We ran r²SCAN+rVV10 with HSE06 band edges on interstitial Fe in 2H-WSe2 (space group P63/mmc) and found that its number of unpaired electrons in the +1 charge state is 3, its number of unpaired electrons in the 0 charge state is 2 and its number of unpaired electrons in the -1 charge state is 1.

In the lab, Cr3Si (Pm-3n) shows a = 4.555 Å (A15). We ran rev-vdW-DF2 on Cr3Si (space group Pm-3n, cubic) and found that its cell parameter a is 4.492 Å.

We ran HSE06 on Cs2RbAg2GaS4 (space group P21/c) and found that its computed E_g is 3.02 eV.

When UBr2Cl (space group Cmcm, orthorhombic) is calculated with r²SCAN+rVV10, the occupied Cl 3p band center relative to the valence band maximum is -4.79 eV.

When Sc vacancy in ScInO3 (space group R-3) is calculated with r²SCAN with HSE06 band edges (remark: further charges may be stable), the ZPL (e⁻ capture at q = -2) is 2.90 eV, the Franck–Condon relaxation energy on electron trapping by the -2 charge state is 1.06 eV, the mean phonon energy ħω for electron capture at q = -2 is 53 meV, the Huang–Rhys factor S (lower bound, electron capture, q = -2) is 20.2, the classical barrier for nonradiative electron capture in the -2 charge state is 0.79 eV and the PL peak position for radiative electron capture by the -2 charge state is 1.84 eV.

When TiNiSi-type LaPtSn (space group Pnma, orthorhombic) is calculated with r2SCAN, the unscreened plasma frequency is 2.94 eV, the √⟨v_F²⟩ is 3.40 ×10⁵ m/s, the resistivity–mean free path product (ρλ) is 21.1 ×10⁻¹⁶ Ω m², the ω_p,min is 2.41 eV, the highest plasma frequency ω_p in any direction is 3.68 eV and the electrical resistivity times electron mean free path (ρ·λ) for transport along the best axis is 13.2 ×10⁻¹⁶ Ω m².

When Pd6PtCu5 (space group Cmmm, orthorhombic) is calculated with r2SCAN, the ε_2 at 3 eV excluding the intraband (Drude) term is 10 and the ε_2 at 5 eV excluding the intraband (Drude) term is 6.0.

When Ni2Cu3Pt3Al2 (space group Pm, monoclinic) (lattice fixed to that of Ni2Cu3Ag3Al2) is calculated with LDA, the computed E_g is 0.00 eV.

We ran r2SCAN on Zr2TiO6 (space group P42/mnm, tetragonal) and found that its per-axis rms displacement of Zr atoms from equilibrium at 298 K is 0.073 Å, its per-axis rms displacement of Ti atoms from equilibrium at 298 K is 0.079 Å and its per-axis rms displacement of O atoms from equilibrium at 298 K is 0.077 Å.

When BaCe(CO3)2F (space group R-3m, rhombohedral) is calculated with r²SCAN+U, the bulk-to-shear modulus ratio is 2.11, the longitudinal elastic wave velocity (v_l) is 5.09 km s⁻¹, the sound velocity v_T (shear mode) is 2.74 km s⁻¹, the average sound velocity is 3.06 km s⁻¹, the T_D is 388 K and the minimum lattice thermal conductivity κ_min is 1.1 W/(m K).

We ran r2SCAN on Sr2PtAgN (space group P4/mmm) and found that its real part of the dielectric function at 633 nm is -1.1 and its imaginary part of the dielectric function at 633 nm is 7.0.

We ran r2SCAN on Sr3V2H2O5 (space group Immm, orthorhombic) (remark: without LO-TO splitting) and found that its ω_max(Γ) is 1447 cm-1.

We ran r²SCAN-L on Br (space group C2/m, monoclinic) and found that its computed direct band gap is 0.513 eV.

When F-43m ZrCoBi(110) on R3m KNO3(11-20) is calculated with r²SCAN+rVV10, the ideal work of separation (W_sep) is 2.02 J/m², the shortest film–substrate distance is 1.87 Å and the dipole potential step across the interface is 0.768 eV.

When SrAl3CmO7 (space group Cmm2, orthorhombic) is calculated with r2SCAN, the net magnetic moment is 0.00 μB per formula unit.

As measured, MnPO4 (purpurite, Pnma) has a density of 3.4 g/cm³. We ran r²SCAN+U on MnPO4 (space group C2/c, monoclinic) and found that its E above hull is 0.0 meV atom⁻¹ and its crystallographic density D_x is 3.76 g cm⁻³.

When Hf2TaAlC4 (space group Pmmm, orthorhombic) is calculated with PBEsol, the crystallographic density D_x is 11.19 g cm⁻³, the average nearest-neighbor distance is 2.229 Å, the cell parameter a is 3.192 Å, the unit-cell parameter b is 4.458 Å, the c-axis lattice parameter is 6.395 Å and the average distance from the Ta site to its 6 nearest neighbors is 2.231 Å.

In experiments on TaRhSi (Pnma), the volume is 14.51 Å³/atom (diffraction). We ran r2SCAN on TaRhSi (space group Pnma, orthorhombic) and found that its cell volume per atom is 14.5 Å3/atom.

We ran r2SCAN on Pd4Ag (space group R-3m, rhombohedral) and found that its spontaneous magnetization is 0.19 T and its spin polarization at the Fermi level is -70 %.

We ran TM on Hf2Zr6ON (space group Fm-3m) (+1% uniaxial strain along [110], other dimensions held) and found that its density of electronic states g(E) within roughly 0.2 eV on either side of the Fermi level is 0.812 states/eV per atom.

When the (111) surface plane of MgTiIrAl (space group F-43m, cubic) (terminated by a half layer of Mg over Ti) is calculated with r2SCAN, the work function φ is 3.56 eV.

We ran r2SCAN on Mg3Ag (space group P63cm, hexagonal) and found that its NN Mg–Ag separation is 2.76 Å.

When Pd2Pt5Zn2 (space group C2/m, monoclinic) is calculated with r2SCAN, the mean ε2 over 800–2500 nm (interband only, no Drude term) is 64.

We ran HSE06 on Mg4ZnS2Te3 (space group R3m, rhombohedral) and found that its formation enthalpy is -1.11 eV per atom.